InGa2AlAs4 (Pmm2), +1.6% biaxial strain in the (100) plane
functional: r²SCAN
lowest optical phonon at the zone centre (negative if imaginary): 57.58 cm⁻¹

Cs₂ReI₄Cl₂ (C2/m, monoclinic)
functional: r2SCAN+rVV10
net magnetic moment: 0.0 μB per atom

Ca₂RhB (R3m, rhombohedral)
functional: r2SCAN+rVV10
reflectance (450 nm): 42 %
reflectance (550 nm): 57 %
reflectance (633 nm): 52 %
reflectance (650 nm): 50 %

Sc₂Zr₅O₁₃ (R3, rhombohedral)
functional: r²SCAN
mean Bader charge (Sc): 2.13 e
mean Bader charge (Zr): 2.69 e
mean Bader charge (O): -1.36 e

α-BaCu₂Se₂
functional: r2SCAN+rVV10
shear modulus: 33 GPa
Young's modulus: 85 GPa

GaTe glass (atomic ratio Ga:Te = 23:77)
functional: r2SCAN+rVV10
remark: a learned potential made the glass; this method failed its lab check; its conductivities tend to be low
Allen-Feldman thermal conductivity (600 K): 0.122 W/(m K)

Y₈Mg₂In (C2/m, monoclinic)
functional: r²SCAN
elastic constant (C46): 13.2 GPa

NpI3 (P63/m)
functional: GGA-PBEsol
remark: not the ground state
bulk modulus: 27 GPa

Rb₃Tl₃PtO₈ (R3̄m, rhombohedral)
functional: r²SCAN
electrons per atom (filled shells, Rb 4p): 5.9
band centre from the valence band top (filled shells, Rb 4p): -10.33 eV
electrons per atom (filled shells, Tl 6s): 0.9
band centre from the valence band top (filled shells, Tl 6s): -5.29 eV
electrons per atom (filled shells, Tl 6p): 0.7
band centre from the valence band top (filled shells, Tl 6p): -3.23 eV

Ti8ON4 (P-4m2)
functional: r²SCAN
interband ε2 (0.5 eV): 71
interband ε2 (0.75 eV): 58
interband ε2 (1 eV): 46
interband ε2 (1.25 eV): 35
interband ε2 (1.5 eV): 29
interband ε2 (2 eV): 18

Ti₄As₃ (I4̄3d, cubic)
functional: optB86b-vdW
density: 6.21 g/cm³
energy above competing phases: 12 meV/atom
states at Fermi level: 0.86 per eV per atom

NbAs (I4₁md, tetragonal)
functional: SevenNet-l3i5 (machine-learned potential)
elastic constant C44: 73.73 GPa
Poisson's ratio (Hill average): 0.323
longitudinal speed of sound in a polycrystal: 5.917 km/s
transverse speed of sound in a polycrystal: 3.024 km/s
elastic Debye temperature: 386.0 K
expt.: Debye temperature 450 K (Weyl semimetal phase, single crystal, calorimetric, thermal relaxation calorimetry)

MnNi₄Pt (Cmmm, orthorhombic)
functional: r²SCAN
states at Fermi level with spin-orbit coupling: 0.67 per eV per atom
cohesive energy with spin-orbit coupling: 4.65 eV/atom

trigonal MgCl₂(0001) deposited on cubic BeSe(110)
functional: r2SCAN+rVV10
work of separation: 0.157 J/m²
shortest distance across: 3.50 Å
interface dipole: -0.0285 eV

Cs2CuCmCl6 (Fm-3m)
functional: r2SCAN+rVV10
energy above hull: 25 meV/atom
cohesive energy: 3.91 eV/atom
density: 4.63 g/cm³
net moment: 0.00 μB per formula unit
formation energy with spin-orbit coupling: -2.127 eV/atom

NaInF3 (C2/m)
functional: r²SCAN
volume: 16 Å³ per atom

C8H11N3O3S (P-1)
functional: r2SCAN+rVV10
energy above hull: 235 meV/atom
cohesive energy: 4.63 eV/atom
density: 1.52 g/cm³

CuNbO3 (R3c)
functional: r2SCAN+U
net magnetic moment: 0.0 μB per atom

Sc₄RuAl₃ (P4/mmm, tetragonal)
functional: r²SCAN
states at the Fermi level per eV per atom of its element (Sc 3d): 0.46
states at the Fermi level per eV per atom of its element (Ru 4d): 0.11
states at the Fermi level per eV per atom of its element (Al 3p): 0.17

C6H6N9Na3O3 (P-62c)
functional: r2SCAN+rVV10
electron mass (in the ab plane): 29 m_e
electron mass (along c): 6.0 m_e

SrInAlS4 (Cmcm)
functional: r2SCAN+rVV10
distance to the next valence band: 0.13 eV

CaFeP₂O₇ (P1̄, triclinic)
functional: r2SCAN+U
largest spin moment within a sphere: 3.50 μB

Y₄Ga₃Si (Pmm2, orthorhombic)
functional: r²SCAN
electrons per atom (filled shells, Si 3p): 3.0
band centre from the Fermi level (filled shells, Si 3p): -2.55 eV

NiGaCrO₄ (Imma, orthorhombic)
functional: r2SCAN+U
remark: without LO-TO splitting
highest zone-center phonon frequency: 727 cm⁻¹

CdZn₃S₄(310) slab (P4̄3m, cubic)
functional: r2SCAN+rVV10
surface energy: 0.9 J/m²

InRhTe₂ (R3̄m, rhombohedral)
functional: GGA-PBEsol
remark: without LO-TO splitting
highest zone-center phonon frequency: 192 cm⁻¹

V₃In₂Sn₅ (Cmmm, orthorhombic)
functional: r²SCAN
volume: 22 Å³ per atom

PrPt₂B₂C (I4/mmm, tetragonal)
functional: r²SCAN
field gradient's asymmetry (B): 0.00
quadrupole coupling size (B): 1.82 MHz
field gradient's asymmetry (C): 0.00

LaMgCu₂Al (I4̄m2, tetragonal)
functional: r²SCAN
resistivity times mean free path along worst axis: 14.3 ×10⁻¹⁶ Ω m²

Fm-3m NaF(100) on P42/m PdS(001)
functional: r2SCAN+rVV10
work of separation: 0.358 J/m²
shortest distance across: 2.10 Å
interface dipole: -1.22 eV

Ti₈Al₂BiSb (P1̄, triclinic)
functional: r²SCAN
density of states within about 0.4 eV of the Fermi level: 0.814 states/eV per atom
highest zone-centre vibration of the computed cell: 316.0 cm⁻¹
energy of mixing from Ti4AlSb and Ti4AlBi in the C2/m structure: 1.586 meV/atom

Tl3RhF7 (P1)
functional: r2SCAN+rVV10
net magnetic moment: 0.0 μB per atom